Experimental results

formula & method & value [kJ/mol] \\
\hline
Gd2O3 (Ia-3): Enthalpy absorbed per mole of Gd2O3 in the monoclinic B (C2/m) to hexagonal A (P-3m1) transition near 2436 K, H(A) minus H(B); only the second of the two steps from cubic Ia-3 to P-3m1, not the whole difference & experiment & 6.28 \\
Fe (Fm-3m): Partial excess Gibbs energy of Pt at infinite dilution in fcc Fe (Fe-rich Margules parameter W_PtFe), per mole of Pt, relative to the pure fcc metals; negative means mixing is favoured. Fitted to 97 measured Fe activities in fcc Fe-Pt at 850-1550 degC, uncertainty 4.3 kJ/mol; a free energy, not an enthalpy & experiment & -93.3 \\
LaNbO4 (C2/c, powder, 298 K): Enthalpy of formation from the binary oxides (La2O3, Nb2O5, Sb2O5) at 298 K per mole of monoclinic LaNbO4 with 10% of Nb replaced by Sb (negative is exothermic; ±1.53) & experiment & -132.85 \\
Mg2SiO4 (Imma, powder): Activation energy of Si volume (lattice) self-diffusion in Mg2SiO4 wadsleyite at 18 GPa and 1430-1630 C (+/-122 kJ/mol; positive means diffusion is faster when hotter). It is the overall Arrhenius energy of the Si-carrying point defect, which later work takes to be the Si vacancy, not the vacancy formation energy alone & experiment & 299 \\